DFT results

Formula, Space group, System, experiment, Method, Remark, Computed E_gap [eV]
Ba2IrF8, "C2/m, #12", -, -, HSE06, -, 2.18
Cd2ScNbO6, P21/c, -, -, HSE06, -, 4.26
Mn0.5V1.5O5, "Pmmn, #59", random solid solution, -, HSE06, -, 2.36
β-SrCN2, R-3m, +1.8% shear strain between [11-20] and [0001], -, SCAN, -, 3.41
TlYTeSe, R-3m, -, -, HSE06, -, 1.35
C6H4F8N2O6, "P-1, #2", "+1.6% biaxial strain in the (100) plane, other dimensions held", -, rVV10, -, 4.24
CaSbO2Cl, "Cmcm, #63", -, -, HSE06, -, 4.38
Ba4PbAt4, "C2/m, #12", -, -, r2SCAN+rVV10, -, 0.36
Cs3Rb3Zn2O5, "Cm, #8", -, -, HSE06, -, 2.96
CoMoN2, P63/mmc, -, -, r²SCAN, -, 0.00
In4Al2N5As, P3m1, -, -, vdW-DF3-opt2, -, 0.00
BaSr3O4, Cmmm, -, -, DD-r2SCANH, -, 5.37
B1 ScN, -, +1.5% uniaxial strain along [111], "unstrained ScN (rock salt, Fm-3m): band gap 1.2 eV (ARPES)", HSEsol, -, 0.74
Cs2Ti5O11, "C2/m, #12", -, -, r2SCANh, -, 4.39
TiRhPt, "P63/mmc, #194", -, -, r²SCAN, -, 0.00
SrBaTiVO6, F-43m, on the lattice of SrBaZrVO6, -, PBEsol, -, 0.00
TiPd8Sn2, C2/m, -, -, r²SCAN, -, 0.00
Rb2TiBr5, Pmmm, -, -, HSE06, -, 2.60
Mg2Pb2SnSe5, "I4/mmm, #139", at 4 GPa, -, PBEsol, doubtful: the gap is so narrow that the bands may be crossed or inverted, 0.11
GeSbO3(AsO4), "P21, #4", -, -, G0W0 with spin-orbit coupling, -, 5.23
BaCaIn2Al2Te8, "P422, #89", -, -, HSE06, -, 1.47
Cu2InAlSe4, I-4, -, -, HSE06, -, 1.51
Cd4S2SeTe, "I-42m, #121", -, -, vdW-DF3-opt2, -, 0.45
Ba2MgAs2, "Cmc21, #36", -, -, r2SCAN+rVV10, -, 1.17
Au6Sn2Bi, C2/c, "(001) surface, 14.0 Å film", -, vdW-DF2, -, 0.00
C4H10Al3FNO13P3, P-1, -, -, r2SCAN+rVV10, -, 5.52
BaCaW2O8, "I-4m2, #119", on the lattice of BaSrW2O8, -, HSE06, -, 6.15
TiMnB4, "P6/mmm, #191", -, -, r²SCAN, -, 0.00
In2GeTe4, "I-42m, #121", -, -, HSE06, -, 0.27
Re2O7, "P212121, #19", -, -, RPBE, it relaxed far from the starting structure, 2.94
In5PAs2Sb2, I-4m2, "(100) surface, 4.4 Å film", -, HSE06, -, 1.52
Ta4Nb4Mo, -, "(110)-oriented film, about 14 Å thick (on the ordered crystal's own axes), with Ti for the outermost Nb", -, HSE06, -, 0.00